{"compound": "WFePt2", "space_group": "P4/mmm, #123", "method": "r2SCAN meta-GGA", "shear modulus [GPa]": 130, "E-modulus [GPa]": 334, "Poisson's ratio ν": 0.28, "crystallographic density Dx [g/cm^3]": 17.9, "modulus of hydrostatic compression [GPa]": 252, "universal anisotropy": 0.69}
{"compound": "monolayer ZrSe3 on Os(0001)", "method": "r2SCAN+rVV10", "remark": "the sheet didn't stay whole", "unrelaxed work of separation W_sep [J/m²]": 2.046, "monolayer–substrate separation [angstrom]": 2.444, "work function Φ of the contact [eV]": 5.497, "vacuum level (VL) shift due to the added sheet [eV]": -0.592}
{"compound": "brannerite-type MgV2O6", "space_group": "C2/m", "method": "HSE06+D3", "unit-cell edge length a [angstrom]": 9.185, "b lattice parameter [angstrom]": 3.433, "c [angstrom]": 6.684, "interaxial angle β [degrees]": 111.44, "measured": "a = 9.279, b = 3.502, c = 6.731 Å (powder, X-ray diffraction, on the paper's own axes)"}
{"compound": "Fe4CoMn3", "space_group": "P4/mmm, #123", "method": "PET-OMat-S (machine-learned potential)", "lowest zone-center optical phonon frequency (negative if imaginary) [cm⁻¹]": 87.16}
{"compound": "ZnMnF6", "space_group": "R-3, #148", "system": "temperature: 300", "method": "Boltzmann equation in the hybrid HSE06", "mean relative phonon linewidth at 300 K (BTE, HSE06) [%]": 3.56, "coherence fraction κC/κL at 300 K (HSE06, BTE) [%]": 8.09}
{"compound": "Mg2BeHgZn2Te3S3", "space_group": "P1", "method": "PET-OMAD-S (machine-learned potential)", "Voigt–Reuss–Hill shear modulus [GPa]": 20.93, "E_VRH [GPa]": 55.46, "ω_max(Γ) of the simulation cell [cm⁻¹]": 516.5, "Mg2BeHgZn2Te6–Mg2BeHgZn2S6 mixing energy (C2 endmembers as reference) [meV/atom]": 34.94, "Poisson's ratio νH in the Hill approximation": 0.325, "longitudinal sound velocity vl (polycrystalline) [km/s]": 4.049}
{"compound": "ScOsO4", "space_group": "P21/c, #14", "method": "r2SCAN meta-GGA", "TN [K]": 342, "mean-field ordering temperature [K]": 483, "Curie–Weiss temperature [K]": -434, "magnon bandwidth W [meV]": 113, "maximum magnon velocity [km/s]": 48, "spin-wave velocity along the slowest direction [km/s]": 24}
{"compound": "Sc2GeSe4", "space_group": "Fd-3m, #227", "system": "H interstitial defect", "method": "r2SCAN+rVV10 with HSE06 band edges", "remark": "further charges may be stable", "(-1/+1) CTL above the VBM [eV]": 0.09, "(-1/+1) CTL below the CBM [eV]": 1.16}
{"compound": "Y3PSb2", "space_group": "P-3m1", "system": "-0.75% biaxial strain in the (0001) plane", "method": "AM05", "average volume per atom [A^3/atom]": 26}
{"compound": "K4GeBr6", "space_group": "P4/mnc, #128", "method": "r2SCAN+rVV10", "energy above the ground-state hull [meV/atom]": 24, "energy of cohesion [eV per atom]": 3.10, "crystallographic density Dx [g/cm^3]": 3.39}
{"compound": "Ca2Ta2O7", "space_group": "C2", "method": "HSE06 hybrid DFT", "theoretical band gap [eV]": 4.9}
{"compound": "CuNbO3F", "space_group": "P-1, #2", "method": "r2SCAN meta-GGA", "mean surface energy of the equilibrium morphology [J/m²]": 0.64, "fractional area of the dominant set of symmetry-equivalent faces on the Wulff polyhedron [%]": 25, "flatness of the crystal's equilibrium form": 1.354, "crystal elongation from the Wulff construction": 1.31, "equilibrium crystal shape (ECS) sphericity Ψ": 0.87, "5 nm particle formation energy [eV per atom]": -2.201}
{"compound": "Cu2HgSnSSe3", "space_group": "Cm, #8", "system": "-1% uniaxial strain along [001]", "method": "DFT (PBEsol)", "average volume per atom [A^3/atom]": 23}
{"compound": "Cu3Mg2SbO6", "space_group": "R-3c, #167", "method": "r2SCAN meta-GGA", "mean Cu Bader volume [Å³]": 15.3, "mean Mg Bader volume [Å³]": 4.6, "mean Sb Bader volume [Å³]": 9.0, "mean O Bader volume [Å³]": 13.0}
{"compound": "CoSbS2", "space_group": "R-3m, #166", "method": "r2SCAN meta-GGA", "imaginary dielectric function ε2 (interband only) at 3 eV": 13, "imaginary dielectric function ε2 (interband only) at 5 eV": 6.0}
{"compound": "La4Pd12Sn", "space_group": "Im-3m, #229", "method": "r2SCAN meta-GGA", "mean net atomic charge of La from Bader analysis [e]": 1.58, "mean net atomic charge of Pd from Bader analysis [e]": -0.55, "mean net atomic charge of Sn from Bader analysis [e]": 0.29}